{"formula": "Na2MgGeSe4", "sg": "I-42m", "xc": "r2SCAN", "VB1–VB2 splitting [eV]": 0.20}
{"formula": "MgZn3O4", "sg": "Cm", "experimental value": "Mg0.25Zn0.75O (alloy, wurtzite, P63mc): band gap = 3.8 eV (film, 300 K, optical absorption)", "xc": "r2SCAN", "calculated band gap [eV]": 1.82}
{"formula": "PuIn2", "sg": "Fd-3m", "xc": "HSE06", "magnetic moment [μB/atom]": 2.03}
{"formula": "CsSr2UO5", "sg": "Immm", "xc": "r2SCAN+U", "abs(CQ) for Sr [MHz]": 46.7, "Sr NQR frequency ν_NQR (highest line) [MHz]": 7.79}